With HSEsol, we obtain for Ga5AlP6 [No. 157] (on the lattice of Ga5AlAs6) a computed energy band gap of 1.8 eV.
Calculations on Y2Si2O7 [P21/m] with r2SCAN meta-GGA yield a computed energy band gap of 6.0 eV.
Calculations on ZrNbMo2SiGe [No. 4] (2 + 2 superlattice) with DFT (PBEsol) yield a computed energy band gap of 0.0 eV.
Calculations on Sr2TeSe2 [No. 139] (at 4 GPa) with M08-HX yield a computed energy band gap of 4.0 eV.
Calculations on Rb2NaRhF6 [Fm-3m] (on the lattice of K2NaRhF6) with HSE06@PBE yield a computed energy band gap of 4.4 eV.
With HSE06 hybrid DFT, we obtain for Ca5Al2As6 [Pbam] a computed energy band gap of 0.9 eV.
Calculations on calcium magnesium orthosilicate [No. 62] with HSE06 hybrid DFT yield a computed energy band gap of 6.7 eV.
Calculations on Ge2C3 [No. 12] (on the lattice of Si2C3) with evGW0@r²SCAN yield a computed energy band gap of 1.0 eV.
Calculations on Heusler HfCu2Al [Fm-3m] with HSE06 hybrid DFT yield a computed energy band gap of 0.0 eV.
Calculations on KAs4O6I [No. 191] with HSE06 hybrid DFT yield a computed energy band gap of 3.6 eV.
Calculations on Tl2Tm2PaSe6 [No. 12] with HSE06 hybrid DFT (remark: 4f levels left out) yield a computed energy band gap of 2.2 eV.
Calculations on Rb2SnSb2Se6 [No. 147] with G0W0 with spin-orbit coupling yield a computed energy band gap of 1.5 eV.
With HSE06 hybrid DFT, we obtain for a random alloy of Sc0.5Y0.5AlO3 [Pnma] a computed energy band gap of 6.6 eV.
With TPSSh, we obtain for Ga2Al2N3P [No. 35] (+0.5% biaxial strain in the (001) plane) a computed energy band gap of 0.7 eV.
Calculations on the (001) facet of Ta6W5Al [No. 71] (6.8 Å film) with HSE06 hybrid DFT yield a computed energy band gap of 0.0 eV.
With DFT (PBEsol), we obtain for MnRuRhGa [No. 160] a computed energy band gap of 0.0 eV.
With HSE06 hybrid DFT, we obtain for In2SbP [No. 122] a computed energy band gap of 0.8 eV.
Calculations on BiVSbO6 [No. 15] with HSE06 hybrid DFT yield a computed energy band gap of 2.2 eV.
Calculations on Y2SiO5 [Pnma] with r2SCAN meta-GGA yield a computed energy band gap of 5.0 eV. Experiment gives Y2SiO5 (C2/c) an optical gap of 6.69 eV (8 K).
Calculations on AgAl3Bi2Se2 [No. 115] (at 3 GPa) with LAK yield a computed energy band gap of 0.4 eV.
Calculations on ZrW2MoN2 [No. 99] with HSE06 hybrid DFT yield a computed energy band gap of 0.0 eV.
With HSE06 hybrid DFT, we obtain for Ca2ZnRhO6 [P21/c] a computed energy band gap of 1.3 eV.
Calculations on CsY2Zr2NbN6 [No. 164] with r²SCAN+rVV10 yield a computed energy band gap of 0.0 eV.
With HSE06 hybrid DFT, we obtain for CuH8C10O4F6 [No. 2] a computed energy band gap of 3.9 eV.
With HSE06 hybrid DFT, we obtain for ScGeSeF5 [No. 74] a computed energy band gap of 2.8 eV.
With HSE06 hybrid DFT, we obtain for Ra2IBrF2 [No. 99] a computed energy band gap of 5.6 eV.
With r2SCAN meta-GGA, we obtain for Ti2ZrMoC4 [C2/m] a computed energy band gap of 0.0 eV.
With DSH, we obtain for aluminium monoxide [No. 92] (on the lattice of GaO) a computed energy band gap of 5.2 eV.
Calculations on ceria (cerium dioxide) [No. 225] with PBE0 yield a computed energy band gap of 4.4 eV. When it is measured, the band gap is 3.15 eV.
Calculations on NdSb2O4Cl [No. 123] with r2SCAN meta-GGA yield a computed energy band gap of 0.7 eV.
Calculations on Cd5TeSe4 [No. 156] with r²SCAN+rVV10 yield a computed energy band gap of 0.4 eV. When CdSe0.8Te0.2 (alloy, P63mc) is measured, the band gap is 1.56 eV (film, optical absorption).
With rev-vdW-DF2, we obtain for WV2MoSe8 [No. 8] a computed energy band gap of 0.0 eV.